VZr2S3Se3 (P3m1) | PBEsol+DMFT | electronic specific heat coefficient: 31.167 mJ/(mol K²)
Ca4Ni3C5 (C2/m) | r2SCAN | E_above_hull: 0.0 meV per atom | E_coh per atom: 5.29 eV/atom | density of states at the Fermi energy: 0.20 per eV per atom | unenhanced Sommerfeld coefficient γ: 5.8 mJ/(mol K²) | ρ: 3.54 g cm⁻³
MoCo2 (Immm), +1% biaxial strain in the (001) plane | PBEsol+DMFT | electronic specific heat coefficient: 22.086 mJ/(mol K²)
MnO (Fm-3m), temperature: 300 | PET-OMat, anharmonic (SCPH), at 300 K, on a structure that the potential relaxed and DFT didn't | SCPH atomic volume at room temperature using a machine learning interatomic potential: 11.67 A^3/atom | SCPH vibrational entropy S_vib at room temperature (MLIP): 46.0 J/(mol K) [measured: MnO (P63mc): volume 13.26 Å³/atom (diffraction); MnO (manganosite, Fm-3m): standard entropy 59.71 J/(mol K) (298 K)]
melt-quenched amorphous Hf–Ge–Te–O (30 at.% Hf, 1.7 at.% Ge, 1.7 at.% Te and 66.7 at.% O) | r2SCAN+rVV10 (remark: a learned potential made the glass) | phonon contribution to the entropy at room temperature: 2.44 k_B per atom | zero-point vibrational energy (ZPVE): 67.9 meV per atom
LaMnAl3 (Pm-3m) | PBEsol+DMFT | electronic specific heat coefficient: 5.095 mJ/(mol K²)
CaPd₄Zn₈ (I4/mmm) | r2SCAN | E_above_hull: 43 meV per atom | E_coh per atom: 2.78 eV/atom | density of states at the Fermi energy: 0.39 per eV per atom | unenhanced Sommerfeld coefficient γ: 11.8 mJ/(mol K²) | ρ: 7.99 g cm⁻³
CoRuRh₂Ir₄ (P2/m) | r2SCAN | E_above_hull: 45 meV per atom | E_coh per atom: 6.29 eV/atom | density of states at the Fermi energy: 1.02 per eV per atom | unenhanced Sommerfeld coefficient γ: 19.20 mJ/(mol K²) | ρ: 17.25 g cm⁻³ | formation energy with SOC: -0.001 eV/atom
YInSe₂ (R-3m) | PBEsol | wavenumber of the lowest-lying optical phonon at the Brillouin zone centre (negative if imaginary): 51.07 cm^-1 | directionally averaged linear coefficient of thermal expansion (CTE) at room temperature: 19.30 ×10⁻⁶ K⁻¹ | in-plane (⊥ c) coefficient of linear thermal expansion at room temperature: 14.46 ×10⁻⁶ K⁻¹ | linear thermal expansion coefficient parallel to the c axis at room temperature: 28.99 ×10⁻⁶ K⁻¹ | mode-averaged Grüneisen parameter at room temperature: 1.654 | C_p(300 K): 99.84 J/(mol K)
Mn₆FeCo₅ (Immm) | r2SCAN | E_above_hull: 132 meV per atom | E_coh per atom: 4.06 eV/atom | density of states at the Fermi energy: 0.56 per eV per atom | unenhanced Sommerfeld coefficient γ: 15.8 mJ/(mol K²) | ρ: 7.94 g cm⁻³
Li₃FeO₃ (Pnma) | harmonic phonons (r2SCAN+U, with PBEsol+U's Born charges) | ratio of upper to lower edge of the lowest phonon band gap (r2SCAN+U, 1 if no gap): 1.07 | zero-point vibrational energy (ZPVE) calculated with r2SCAN+U: 73.2 meV per atom | r2SCAN+U vibrational entropy S_vib at 298 K: 107.1 J/(mol K) | r2SCAN+U harmonic constant-volume heat capacity at 298 K: 128.1 J/(mol K)
SrPdAl₉ (P6₃/mmc) | r2SCAN | E_above_hull: 15 meV per atom | E_coh per atom: 3.77 eV/atom | density of states at the Fermi energy: 0.28 per eV per atom | unenhanced Sommerfeld coefficient γ: 7.4 mJ/(mol K²) | ρ: 3.52 g cm⁻³